Calculated properties

With r²SCAN+U, we obtain for Ag2MnF6 in P42/mnm a formation energy of -2.00 eV per atom.
With PBEsol, we obtain for γ′-Ni₃Al in Pm3̄m, No. 221 a formation energy of -0.45 eV per atom. In the lab, it shows a formation enthalpy of -162 kJ/mol (solution calorimetry).
With r²SCAN+rVV10, we obtain for Cs5TaS4Br2 in Amm2 a formation energy of -1.64 eV per atom.
With r²SCAN, we obtain for GdAuOS in P222₁, No. 17 a formation energy of -2.10 eV per atom.
Calculations on Rh₃CuAl₄ in P4/mmm, No. 123 with MS1 (remark: doubtful: it includes the strain energy of another functional's geometry) yield a formation energy of -0.99 eV per atom.
With r²SCAN, we obtain for Ca₅Zn₄Sn in P4/mmm, No. 123 a formation energy of -0.33 eV per atom.
Calculations on ordered Si₀.₃Ge₀.₇ in R3m, No. 160 with LDA yield a formation energy of 0.01 eV per atom.
Calculations on NaMoF₆ in C2/m, No. 12 with r²SCAN+U yield a formation energy of -2.80 eV per atom.
Calculations on Fe₂CrCSn in P4/mmm, No. 123 with BEEF-vdW (remark: doubtful: it includes the strain energy of another functional's geometry) yield a formation energy of 0.08 eV per atom.
Calculations on Ca₂MnS₃ in P3̄m1, No. 164 with PBEsol (remark: not the ground state) yield a formation energy of -1.61 eV per atom.
Calculations on RbBaP in F4̄3m, No. 216 with r²SCAN+rVV10 (remark: doubtful: it includes the strain energy of another functional's geometry) yield a formation energy of -0.80 eV per atom.
With r²SCAN+U, we obtain for HgMn₃O₇ in R3̄, No. 148 a formation energy of -1.57 eV per atom.